First-principles data

Ca2Ga2SiO6(OH)2 (I-42m) by r2SCAN => density of states effective mass for electrons 0.46 m_0, Nc at room temperature 7.9e+18 per cm³, energy separation to the next conduction band 2.69 eV, effective mass of holes 13 m_0, density-of-states mass md* for holes 21 m_0, effective density of states for holes at room temperature 2.4e+21 per cm³
CsCo2P6O18 (C2/m) by r2SCAN+U => total magnetic moment per atom 0.00 Bohr magnetons per atom
Li5HCl4 (I4/mmm) by PBE0 => calculated direct gap Eg,dir 6.569 eV
CsRbHfF6 (P-31c) by r2SCAN => energy above the ground-state hull 41 meV atom⁻¹, atomization energy per atom 5.12 eV/atom, density ρ 4.09 g cm⁻³, formation energy E_f calculated with spin–orbit coupling (SOC) -3.666 eV/atom
Co2NiAl (P4/mmm), pressurized to 6 GPa by PBEsol+DMFT => maximum long-time d-shell magnetic moment in the paramagnetic phase 0.757 μB, largest instantaneous d-shell moment m_inst 1.553 μB, quasiparticle mass renormalisation 2.131
Ti5Al2C3(0001) grown on Pa(110) by r2SCAN+rVV10 => work of interfacial separation 3.57 J m-2, minimum atom–atom distance between film and substrate 3.12 Å, contact potential Vc 0.918 eV
Ga4SnSe7 (Pc) by r2SCAN+D4 => lattice parameter a 7.604 Å, b lattice parameter 6.688 Å, lattice parameter c 13.065 Å, lattice angle β 106.75 deg; vs measured: a = 7.577, b = 6.666, c = 13.023 Å (293 K, X-ray diffraction, on the paper's own axes)
CaCdSn (P-62m) by r2SCAN => lightness (L*) 82, CIELAB a* (+ red, − green) 1, color parameter b* 3, C* 3